[PET-OMat-S+D3(BJ) (machine-learned potential)] Cd₃S₂Se (Cmc2₁, No. 36): atomic volume = 26.3 Å^3/atom
[PBEsol] SiTe2 (I4/mcm), at 4.5 GPa: atomic volume = 23.1 Å^3/atom
[HSE06] LiLu2NbO6 (P21/c): atomic volume = 11.7 Å^3/atom
[r2SCAN] alumina (Cmc2₁, No. 36): atomic volume = 13.1 Å^3/atom [measured: Al2O3 (R-3c): volume 8.47 Å³/atom (diffraction)]
[r2SCAN] Hf₄GaC₂ (Cmcm, No. 63): atomic volume = 15.7 Å^3/atom
[r2SCAN] Mo₅Fe (Cmmm, No. 65): atomic volume = 15.1 Å^3/atom
[PBEsol] BeCdO₂ (Pmn2₁, No. 31): atomic volume = 10.3 Å^3/atom
[r2SCAN+U] AgCu₃Pd₄O₁₂ (Im3̄, No. 204): atomic volume = 10.3 Å^3/atom
[rev-vdW-DF2] AlIn₃N₃As (Pm, No. 6): atomic volume = 16.9 Å^3/atom
[PBEsol] AuCu₂AsTe₄ (I4̄2m, No. 121): atomic volume = 27.1 Å^3/atom
[PBEsol] Nb₄As₃ (Cmcm, No. 63): atomic volume = 17.1 Å^3/atom [measured: volume 17.33 Å³/atom (diffraction)]
[r2SCAN] TiPd₅ (Cmmm, No. 65): atomic volume = 14.8 Å^3/atom